Calculated properties

## PtIn2(111) [Fm-3m] on a ZnSe(111)A [F-43m] substrate, coincidence cell 2
r2SCAN+rVV10 results
remark: this method failed a lab check: work of separation
interfacial work of separation: 0.811 J/m²

## IGZO (No. 10), tungsten–vacancy defect pair (W_In–V_Ga), alloy with ordered site occupancy
hybrid DFT (HSE06) results
remark: W_In–v_Ga(0) can rearrange into a lower defect; W_In–v_Ga can rearrange into a lower defect; W_In(+3) may not be converged; the host may rearrange around v_Ga(0); v_Ga can rearrange into a lower defect
pair binding energy for Fermi energy at mid-gap (energy released on pairing): 2.65 eV

## Sn3Ca3Sr4N2 (No. 65), (010)-oriented surface, outermost layer Sn, subsurface Sr
DFT (r2SCAN) results
work function φ: 3.26 eV

## Al7P2As3N2 (No. 160)
SevenNet-l3i5 (machine-learned potential) results
min. optical phonon freq. at Γ (imag. as negative): 39.91 1/cm

## kesterite CZTS, (001) in-plane biaxial strain of -2.4%
DFT (PBEsol) results
min. optical phonon freq. at Γ (imag. as negative): 77.10 1/cm
orientation-averaged phonon thermal conductivity at 300 K: 13.15 W/m-K
in-plane (⊥ c) lattice thermal conductivity at 300 K: 12.68 W/m-K
κ_L,c(300 K): 14.08 W/m-K
lattice thermal conductivity (κ_xx + κ_yy + κ_zz)/3 at 300 K with one isotope per element: 13.48 W/m-K
experimental value: unstrained Cu2ZnSnS4 (I-4): thermal conductivity 4.72 W/(m K) (300 K), thermal conductivity 5.1 W/(m K) (single crystal, 295 K, 3-omega method)

## La2IrGa3 (Cm)
DFT (r2SCAN) results
average volume of lanthanum atoms by Bader partitioning: 23.0 Å³
average volume of iridium atoms by Bader partitioning: 26.8 Å³
average volume of gallium atoms by Bader partitioning: 20.8 Å³

## silver orthoborate (No. 167), substitutional fluorine impurity at the oxygen site
r2SCAN with HSE06 band edges results
charge-state transition level (+/-) referenced to the VBM: 1.93 eV
charge-state transition level (+/-) under the CBM: 0.28 eV

## GaAu5 (No. 11)
DFT (r2SCAN) results
average interband ε₂ between 800 and 2500 nm: 55

## B2 MnPd (Pm-3m)
WC results
remark: not the ground state
total magnetic moment per atom: 2.18 μ_B/atom

## VScBa2O6 (No. 225)
DFT (r2SCAN) results
calculated minimum direct energy gap: 1.72 eV

## AlHg2TlBr4 (No. 1)
r2SCAN+rVV10 results
formation energy from the elements: -0.83 eV/atom

## 2H-silver, [11-20]–[0001] shear strain: +2.25%
SCC-DFTB (tight binding) results
electronic density of states near the Fermi level (within about 0.2 eV): 0.344 states/eV per atom
average Fermi velocity: 11.39 10⁵ m/s
strain energy: 0.116 meV atom⁻¹
shear stress σ_s: 0.224 GPa

## CaCuAg2Al2 (Cmmm)
DFT (r2SCAN) results
B_0: 83 GPa

## Li2Ba2US5 (C2/m)
DFT (r2SCAN) results
VB1–VB2 splitting in the spin channel of the VBM: 0.36 eV

## indium(III) bromide (No. 12), temperature: 600 K
r2SCAN+rVV10 results
κ_L along a: 1.0 W/m-K
lattice thermal conductivity κ_l in the b direction: 0.96 W/m-K
phonon thermal conductivity parallel to c: 0.39 W/m-K

## BeGeP2 (No. 122)
DFT (r2SCAN) results
NLO coefficient d_powder: 25.4 pm/V
d_max for E(2ω) ∥ E(ω): 34.8 pm/V
Miller's delta: 0.040 pm/V

## GaInCu2SeTe3 (No. 1), external pressure of 6 GPa
PET-OMat-S (machine-learned potential) results
min. optical phonon freq. at Γ (imag. as negative): 35.89 1/cm

## rutile titanium dioxide, substitutional hydrogen impurity at the oxygen site
hybrid DFT (HSE06) results
remark: further charges may be stable
zero-phonon line for hole capture in charge state 0: 3.06 eV
structural relaxation energy after a defect of charge 0 captures a hole: 0.96 eV
⟨ħω⟩ (h⁺ capture, initial q = 0): 85 meV
Huang–Rhys factor (lower bound) for hole capture in the 0 charge state: 11.3
ΔE_b (classical, nonradiative hole capture, q = 0): 1.15 eV
E_em (radiative h⁺ capture, initial charge 0): 2.10 eV

## TmAsS (Pnma)
DFT (r2SCAN) results
CIELAB lightness: 74
CIELAB a*: 0.00
b* value: 13
C* (CIELAB color): 13

## Al3GaO6 (No. 148), inner-shell 1s electrons of O atoms
hybrid DFT (HSE06) results
E_B referred to the valence-band maximum (VBM): 527.07 eV

## Ru7TiO16 (No. 71)
DFT (r2SCAN) results
mean atomic volume: 10.5 Å3/atom

## Bi4Te3Se3 (No. 160), interstitial hydrogen
the study of a defect (r2SCAN+rVV10, against HSE06's band edges) results
ΔH_f of the defect at E_F = E_VBM + E_g/2 in its most favorable growth limit: 1.15 eV

## Fe7InN2 (Fm-3m), +0.75% biaxial strain in the (001) plane
PET-OMat-S (machine-learned potential) results
mean atomic volume: 11.4 Å3/atom

## C12H18O4 (No. 9)
r2SCAN with spin–orbit coupling results
SOC-induced valence-band spin splitting: 0.00 meV
conduction-band spin splitting Δ_c: 0.00 meV

## nickel monosilicide (No. 129), at the lattice parameters of PdSi
MS1 results
calculated band gap: 0.00 eV
experimental value: unstrained NiSi (Pnma): band gap 0 eV (metallic, no gap)

## Mn4CoCuS8 (No. 216)
DFT (r2SCAN) results
remark: metallic, and in good metals electrons carry most of the heat
Pugh's ductility index (B/G): 2.36
speed of longitudinal sound waves: 5.54 km/s
transverse acoustic velocity: 2.88 km/s
average elastic wave velocity v_m: 3.22 km/s
Debye temperature: 371 K
glass limit of κ_lat: 0.94 W/m-K

## RuV12Ge3 (No. 47), neutral vanadium-on-germanium antisite defect (site 1 of 2), 32-site supercell
HSE12 results
electronic density of states near the Fermi level (within about 0.4 eV): 0.560 states/eV per atom

## CoCdP2O7 (No. 1)
r2SCAN+U shifted to the HSE06 gap results
direct-transition absorption onset at α = 1 × 10⁴ cm⁻¹: 5.47 eV
calculated onset energy in excess of the band gap E_g: 0.69 eV
direct-transition absorption onset at α = 10 × 10⁴ cm⁻¹: 6.63 eV
589 nm absorption coefficient due to k-conserving transitions: 0.00 per μm
maximum theoretical PV efficiency for a 0.5-micrometer-thick absorber (direct absorption only): 0.0 %

## Y2AuAl (P4/mmm)
DFT (r2SCAN) results
hyperbolic spectral bandwidth Δ(ħω): 0.00 eV
average interband ε₂ between 800 and 2500 nm: 25

## Hg4Po3Te (Pm-3m)
DFT (r2SCAN) results
electronic density of states near the Fermi level (within about 0.4 eV): 0.534 states/eV per atom
formation energy referenced to the Fm-3m phases of HgPo and HgTe: 3.935 meV atom⁻¹

## PbSi3C6 (No. 8), external pressure of 10 GPa
WC results
electronic density of states near the Fermi level (within about 0.2 eV): 0.172 states/eV per atom

## PtNi4Ta (No. 216)
DFT (r2SCAN) results
imaginary part of the interband dielectric function at 0.5 eV: 72
imaginary part of the interband dielectric function at 0.75 eV: 100
imaginary part of the interband dielectric function at 1 eV: 71
imaginary part of the interband dielectric function at 1.25 eV: 47
imaginary part of the interband dielectric function at 1.5 eV: 36
imaginary part of the interband dielectric function at 2 eV: 25